r²SCAN gives PbMgGe<sub>2</sub>O<sub>6</sub> (space group C2/c) a volume of 12.8 Å^3/atom. r²SCAN gives MgCdF<sub>4</sub> (space group I4<sub>1</sub>/a) a volume of 12.1 Å^3/atom. DFT-LDA gives NbP (space group P-6m2) a volume of 15.3 Å^3/atom. r²SCAN gives In (space group I4/mmm) (+1.5% biaxial strain in the (001) plane) a volume of 26.6 Å^3/atom. Experimentally, unstrained In (I4/mmm) has a volume of 25.49 Å³/atom (diffraction). r²SCAN+rVV10 predicts that KSi<sub>2</sub>O<sub>4</sub>I (space group P2<sub>1</sub>/m) has a volume of 21.3 Å^3/atom. r²SCAN predicts that rhombohedral Al<sub>4</sub>C<sub>3</sub> has a volume of 11.4 Å^3/atom. Experiment gives it a volume of 11.42 Å³/atom (diffraction). r²SCAN+rVV10 gives Rb<sub>2</sub>LiVO<sub>4</sub> (space group Cc) a volume of 16.0 Å^3/atom. When Rb2LiVO4 (Cmc21) is measured, the volume is 17.05 Å³/atom (diffraction). r²SCAN gives Li<sub>4</sub>PtH<sub>6</sub> (space group C2/m) a volume of 9.4 Å^3/atom. GGA-PBEsol predicts that B2 MgPd has a volume of 15.5 Å^3/atom. Experimentally, it has a volume of 15.78 Å³/atom (diffraction). GGA-PBEsol predicts that GaBP2 (space group R3m) (+4.5% uniaxial strain along [11-20]) has a volume of 16.1 Å^3/atom. r²SCAN gives La2Ru2Al (space group C2/c) a volume of 22.2 Å^3/atom. HSE gives TaO(BO<sub>3</sub>) (space group Pmma) a volume of 12.0 Å^3/atom. Experimentally, TaO(BO3) (I41/amd) has a volume of 8.82 Å³/atom (diffraction).